{"formula": "LaOs", "sg": "P63/mmc", "xc": "r²SCAN+rVV10", "volume per atom [Å^3/atom]": 26.7}
{"formula": "CdBeSSe", "sg": "R3m", "xc": "GGA-PBEsol", "volume per atom [Å^3/atom]": 20.7}
{"formula": "Pd2ZnAl", "sg": "P4/mmm", "xc": "r²SCAN", "volume per atom [Å^3/atom]": 14.1}
{"formula": "LaSn2Bi", "sg": "P4/mmm", "xc": "r²SCAN", "volume per atom [Å^3/atom]": 29.1}
{"formula": "Th3HfO8", "sg": "I-42m", "xc": "r²SCAN", "volume per atom [Å^3/atom]": 14.2}
{"formula": "Mn2Ni4GaSn", "sg": "R-3m", "xc": "r²SCAN", "volume per atom [Å^3/atom]": 12.8}
{"formula": "Na5AlS4", "sg": "P-42m", "xc": "HSE", "volume per atom [Å^3/atom]": 25.4}
{"formula": "Ta2NiOsSe", "sg": "P4/nmm", "xc": "r²SCAN+rVV10", "volume per atom [Å^3/atom]": 16.3}
{"formula": "PtNbNBr4", "sg": "P4", "xc": "r²SCAN+rVV10", "volume per atom [Å^3/atom]": 26.9}
{"formula": "AlB2-type LuB2", "sg": "P6/mmm", "xc": "r²SCAN", "volume per atom [Å^3/atom]": 11.2, "experiment": "volume 11.26 Å³/atom (diffraction)"}
{"formula": "MgTi3B8", "sg": "P6/mmm", "xc": "GGA-PBEsol", "volume per atom [Å^3/atom]": 8.6}
{"formula": "HgInSbTe", "sg": "Pmm2", "xc": "r²SCAN+rVV10", "volume per atom [Å^3/atom]": 35.0}
{"formula": "rubidium tetrachloroferrate(III) (RbFeCl4)", "sg": "P21", "xc": "r²SCAN+U+rVV10", "volume per atom [Å^3/atom]": 28.8, "experiment": "RbFeCl4 (Pnma): volume 31.08 Å³/atom (293 K, diffraction)"}
{"formula": "LiNbWO6", "sg": "P3", "xc": "r²SCAN", "volume per atom [Å^3/atom]": 10.9, "experiment": "LiNbWO6 (P-421m): volume 11.29 Å³/atom (diffraction)"}
{"formula": "D022-TiGa3", "sg": "I4/mmm", "xc": "GGA-PBEsol", "volume per atom [Å^3/atom]": 15.2, "experiment": "volume 15.67 Å³/atom (diffraction)"}
{"formula": "antiperovskite Fe3ZnC", "xc": "SevenNet-l3i5 (machine-learned potential)", "volume per atom [Å^3/atom]": 10.7}
{"formula": "WC-type tantalum nitride", "xc": "GGA-PBE", "volume per atom [Å^3/atom]": 10.9, "experiment": "volume 10.78 Å³/atom (diffraction)"}
{"formula": "AcIr", "sg": "Pm-3m", "xc": "GGA-PBE", "volume per atom [Å^3/atom]": 25.6}
{"formula": "Mg2Ru2Al", "sg": "I4/mmm", "xc": "GGA-PBEsol", "volume per atom [Å^3/atom]": 15.6}
{"formula": "SiI2Cl", "sg": "C2/m", "xc": "rev-vdW-DF2", "volume per atom [Å^3/atom]": 37.5}
{"formula": "Ba2CuO2Br", "sg": "R-3m", "xc": "HSEsol", "volume per atom [Å^3/atom]": 25.2, "experiment": "volume 25.94 Å³/atom (diffraction)"}
{"formula": "YbHg2", "sg": "P6/mmm", "xc": "r²SCAN", "volume per atom [Å^3/atom]": 24.3, "experiment": "YbHg2 (P-3m1): volume 24.45 Å³/atom (diffraction)"}
{"formula": "aluminum fluoride (AlF3)", "sg": "P6322", "xc": "r²SCAN", "volume per atom [Å^3/atom]": 9.7, "experiment": "AlF3 (R-3c): volume 10.90 Å³/atom (diffraction)"}
{"formula": "Li2O", "sg": "Fm-3m", "case": "-1.2% biaxial strain in the (111) plane", "xc": "PBE+D3", "volume per atom [Å^3/atom]": 7.7, "experiment": "unstrained Li2O (Fm-3m): volume 8.23 Å³/atom (diffraction)"}